Simulation summary

formula  space group  case  method  volume [Å^3/atom]  lab value
CaAg2Zn  Cmcm  -  DFT (r2SCAN)  21.5  -
Nb4FeGa  P4/mcc  -  DFT (r2SCAN)  16.6  -
BaSrNiWO6  F-43m  -  r2SCAN+U+rVV10  12.7  -
defect chalcopyrite ZnGa2Se4  I-4  -  DFT (r2SCAN)  24.2  -
C$_{19}$H$_{14}$NOPS  P$\bar{1}$  -  r2SCAN+rVV10  10.6  -
T′-La$_{4}$Ni$_{3}$O$_{8}$  -  at 4 GPa  DFT (r2SCAN)  13.2  La4Ni3O8 (I4/mmm) at ambient pressure: volume 13.72 Å³/atom (diffraction)
Li$_{3}$Ti$_{3}$Ir$_{3}$SnSi$_{2}$  Imm2  +0.75% biaxial strain in the (100) plane  hybrid DFT (HSE06)  13.9  -
NiRhF6  R-3  -  PET-OMat-S (machine-learned potential)  12.6  -
ordered KI$_{0.5}$Br$_{1.5}$  C2/m  -  mBEEF  41.6  -
Cu$_{3}$AlGa$_{2}$Te$_{6}$  P31m  -  DFT (PBEsol)  26.9  -
Ti$_{4}$Ni$_{2}$N  Fd$\bar{3}$m  -  DFT (r2SCAN)  12.7  -
2H-WS$_{2}$  -  +2.25% uniaxial strain along [11-20]  GFN1-xTB (tight binding)  17.3  unstrained WS2 (P63/mmc): volume 17.68 Å³/atom (diffraction)
In$_{3}$AlNSb$_{3}$  Cm  -  DFT (PBEsol)  24.6  -
Ba3Fe2TeO9  P63/mmc  -  r2SCAN+U  13.7  -
CsAgHgSe2  I-4m2  -  PET-MAD-S 1.6 (machine-learned potential)  29.6  -
Ag$_{2}$ZnGeTe$_{4}$  I$\bar{4}$  -  DFT (PBEsol)  29.6  -